With r2SCAN+rVV10, we obtain for Li3Ba2MgSb4 (P-4m2, No. 115) a degree of elongation of the equilibrium particle shape of 1.1, a Wulff shape flatness of 1, a Wulff area fraction of the main facet family of 26 %, an area-weighted mean surface energy from the Wulff construction of 0.72 J/m^2, a 5 nm particle formation energy of -0.831 eV atom⁻¹ and a sphericity of the Wulff shape of 0.96.
With r2SCAN with HSE06 band edges, we obtain for a Cr substitutional on Al in Al8SbAs7 (F-43m, No. 216) (site 16e at 0.13 0.13 0.13) an emission FWHM at 300 K for hole capture in charge state -1 of 0.21 eV.
With r2SCAN meta-GGA, we obtain for Fe6NiGe (C2/m, No. 12) a magnitude of CQ(Ge) of 5.85 MHz and a highest Ge NQR frequency of 0.975 MHz.
With r2SCAN+rVV10, we obtain for CaSnP (P4/nmm, No. 129) a calculated fundamental gap including spin–orbit effects of 0.00 eV.
With GGA-PBEsol, we obtain for V2Rh3(001) (Immm, No. 71) (6.9 Å film) a surface energy σ of 2.5 J/m^2.
With r2SCAN+rVV10, we obtain for Er2H2IBr3 (P3m1) (remark: 4f levels left out) an energy above the ground-state hull of 7 meV per atom, a crystallographic density Dx of 6.50 g/cm³ and a formation energy per atom including spin-orbit coupling of -1.640 eV atom⁻¹.
With GGA-PBEsol, we obtain for GdMnRuPb2 (I-4m2, No. 119) an atomic volume of 22 Å³/atom.
Calculations on CdHg4Te5 (I-4, No. 82) with PET-OMAD-S (machine-learned potential) yield a lowest q = 0 optical phonon frequency ν_opt (minus sign if imaginary) of 12.54 cm^-1.
Calculations on PdSn2 (I41/acd) with BLYP yield a heat of formation of -0.2 eV atom⁻¹. In experiments on it, the formation enthalpy is -150 kJ/mol (at 300 K, by direct drop calorimetry).
Calculations on ScPt5Sb (P4/mmm, No. 123) with r2SCAN meta-GGA yield a number of electrons in occupied 5p states per Sb atom of 3.3 and an EF-referenced center of mass of the occupied Sb 5p partial DOS of -4.99 eV.
Calculations on HfTi4Mn5 (P4/mmm, No. 123) with r2SCAN meta-GGA yield a number of electrons in occupied 5d states per Hf atom of 3.3, an EF-referenced center of mass of the occupied Hf 5d partial DOS of -2.04 eV, a number of electrons in occupied 3d states per Ti atom of 3.0, an EF-referenced center of mass of the occupied Ti 3d partial DOS of -1.70 eV, a number of electrons in occupied 3d states per Mn atom of 5.8 and an EF-referenced center of mass of the occupied Mn 3d partial DOS of -2.15 eV.
With r2SCAN meta-GGA, we obtain for Sc2Mg2Ag(101) (I4/mmm, No. 139) (terminated by a half layer of Ag, with Mg beneath) a directionally averaged tensile surface stress of 1.2 N/m.
Calculations on Ca6As2ON (P4/mmm, No. 123) with r2SCAN meta-GGA yield a bulk modulus B of 63 GPa.
With r2SCAN meta-GGA, we obtain for DyCuW2O8 (P-1) an n-type DOS effective mass of 3.0 m₀, a NC (300 K) of 1.3e+20 per cm³, an energy of the next conduction band above the lowest one of 0.50 eV, an effective mass of a hole (m*h) of 3.8 m₀, a hole DOS mass mdh of 3.5 m₀ and an effective DOS Nv (T = 300 K) of 1.7e+20 per cm³.
With r2SCAN+rVV10, we obtain for an InGaAs2 (112) [zincblende (110)]/Ca2SnO4 (010) stack an interfacial work of separation of 1.55 J/m^2, a minimum interfacial distance of 1.88 Å and an interface dipole Δ of -0.254 eV.
Calculations on the ZrW2/Si (110) interface with r2SCAN with HSE06 band edges (remark: this method failed its lab check) yield an Ec − EF at the interface of 0.59 eV and an EF − Ev at the interface of 0.53 eV.